Q: What does r2SCAN give for MnPdAs2 [P-3m1]?
A: The current spin polarisation (positive for majority spin) is 0.0 %, the minimum plasma frequency over all directions is 4.42 eV, the maximum plasma frequency over all directions is 4.69 eV, the bulk resistivity times mean free path, ρ_0λ is 13.8 10⁻¹⁶ Ω m², the ρλ along the best axis is 13.2 10⁻¹⁶ Ω m² and the resistivity × electron MFP, worst axis is 15.4 10⁻¹⁶ Ω m².

Task: estimate the r2SCAN result for the cesium potassium yttrium chloride Cs2KYCl6 [Fm-3m].
Answer: magnetic moment 0.00 μ_B/atom

Task: estimate the GW (G0W0@PBE) result for rock salt sodium fluoride (at 4.5 GPa).
Answer: theoretical band gap E_g 11.23 eV
In experiments on NaF (Fm-3m) at ambient pressure, the band gap is 11.5 eV.

Task: estimate the r2SCAN result for T-La2CuO4 [I4/mmm].
Answer: largest atom-resolved magnetic moment 0.50 μB, saturation magnetization 0.00 T and energy of the lowest non-ferromagnetic order relative to the ferromagnetic state -93 meV per magnetic atom
As measured, La2CuO4 (Cmce) has an ordered moment of 0.5 μB (for Cu, approximate).

Task: estimate the r²SCAN+rVV10 result for KSbF4 [P4/nmm].
Answer: theoretical band gap E_g 0.19 eV

Task: estimate the PBEsol result for B2 IrAl [Pm-3m].
Answer: formation enthalpy -0.93 eV atom⁻¹
In experiments on IrAl (Pm-3m), the formation enthalpy is -185 kJ/mol (by direct synthesis calorimetry).

Task: estimate the r2SCAN result for the rhenium ruthenium aluminum silicide Re8RuAl2Si3 [P4/mmm].
Answer: mass per unit volume 15.12 g/cm3, formation energy with respect to competing phases 22 meV per atom, E_coh 6.59 eV atom⁻¹ and density of states at the Fermi energy 0.34 per eV per atom

Task: estimate the SevenNet-l3i5 (machine-learned potential) result for the Nb-W-Mo compound NbWMo [I4mm].
Answer: volume per atom 16.6 Å³ per atom

Task: estimate the VASP (PBEsol with hybrid band edges) result for WS2 with Ta impurities at 10^20.7 cm⁻³, grown at 1000 °C under conditions corresponding to 0.5 on a scale from anion-poor (0) to anion-rich (1) (remark: an upper limit).
Answer: log10 of the compensating charge density in cm⁻³ 12

Task: estimate the MS2 result for SrGaGeH [P3m1] (+3% biaxial strain in the (0001) plane).
Answer: volume per atom 19.9 Å³ per atom

Task: estimate the a fit to the RPA's screening (on r²SCAN's bands) result for the potassium beryllium hydride KBe2H5 [C2].
Answer: inverse screening length 1.22 Å⁻¹

Task: estimate the PBEsol result for rock-salt BaTe [Fm-3m] (at 3 GPa).
Answer: theoretical band gap E_g 1.23 eV

Q: What does r2SCAN give for sodium chlorate [P213]?
A: The theoretical min. direct gap is 6.23 eV.

Q: What does r²SCAN+rVV10 give for the Li-Ir-Zn compound LiIr2Zn2 [R-3m] (wavelength: 517, thickness: 10)?
A: The CIE b* is -3, the chroma √(a*² + b*²) is 5, the solar absorptance α_s (flat surface) is 40 %, the daylight transmittance at a film thickness of 10 nm is 14 %, the width of the spectral range with hyperbolic behavior is 0.06 eV and the polarization-dependent reflectance difference (517 nm) is 3 points.

Q: What does r²SCAN+U give for FeV2SbO8 [Cmmm]?
A: The mass per unit volume is 5.41 g/cm3 and the formation energy with respect to competing phases is 4 meV per atom.

Task: estimate the rev-vdW-DF2 result for the Ir-Cu-Al compound IrCuAl [F-43m].
Answer: DOS near E_F (about ±0.2 eV) 0.480 states/eV per atom and average v_F 4.706 10⁵ m/s

Task: estimate the rev-vdW-DF2 result for a two-dimensional structure of 3R-molybdenum ditelluride [R3m] (1 layer).
Answer: mean distance to the closest neighbouring atom 2.729 Å, thickness between the outermost atoms 3.629 Å and length of lattice vector a 3.530 Å

Q: What does Boltzmann equation in PET-MAD, on a structure that the potential relaxed and DFT didn't give for the lithium thallium cobalt fluoride LiTl2CoF6 [P-3m1] (temperature: 300)?
A: The MLIP-BTE fraction of phonon thermal conductivity arising from intermode tunneling at 300 K is 27 %, the four-phonon scattering fraction for heat-carrying phonons at 300 K (BTE, MLIP) is 23 % and the κ-weighted median phonon MFP (MLIP, BTE, 300 K) is 2.0 nm.

Task: estimate the PBEsol result for cubic strontium fluoride (-2.4% biaxial strain in the (001) plane) (remark: without LO-TO splitting).
Answer: top zone-centre optical mode 308 cm-1
Measurements on unstrained SrF2 (fluorite, Fm-3m) find a highest zone-centre phonon of 383 cm⁻¹ (300 K).

Q: What does PBEsol give for the niobium tantalum molybdenum silicide NbTaMo2Si4 [Pmmm]?
A: The formation enthalpy is -0.22 eV atom⁻¹.

Task: estimate the r²SCAN+U+rVV10 fit to orders result for cubic strontium manganite.
Answer: width of the magnon spectrum from mapping the energies of magnetic orders onto a spin model 43 meV, Curie-Weiss temperature from energy mapping -369 K and spin-wave velocity v_sw from exchange constants fitted to different magnetic orders 13.9 km/s

Task: estimate the r²SCAN+U result for RbFeSi2O6 [P1].
Answer: formation enthalpy -2.63 eV atom⁻¹

Q: What does PBEsol give for LiBSiO4 [I-4] (+1.6% biaxial strain in the (001) plane, other dimensions held)?
A: The mean distance to the closest neighbouring atom is 1.585 Å, the shortest Li–X distance (X in the first shell) is 2.064 Å and the longest Li bond length in the first coordination shell is 2.064 Å.

Q: What does r²SCAN+rVV10 give for potassium hexabromoosmate [P21/c]?
A: The theoretical min. direct gap is 0.44 eV.